First-principles data

ZnCu2GeSe2S2 in Pmn2_1
functional: r2SCAN
single-crystal elastic constant C44: 28.3 GPa
single-crystal elastic constant C55: 27.7 GPa
single-crystal elastic constant C66: 30.2 GPa

Bi3Se4 in R-3m, -2% biaxial strain in the (0001) plane
functional: rev-vdW-DF2
atomic volume: 28.9 A^3/atom
observed: unstrained Bi3Se4 (R-3m): volume = 29.67 Å³/atom (diffraction)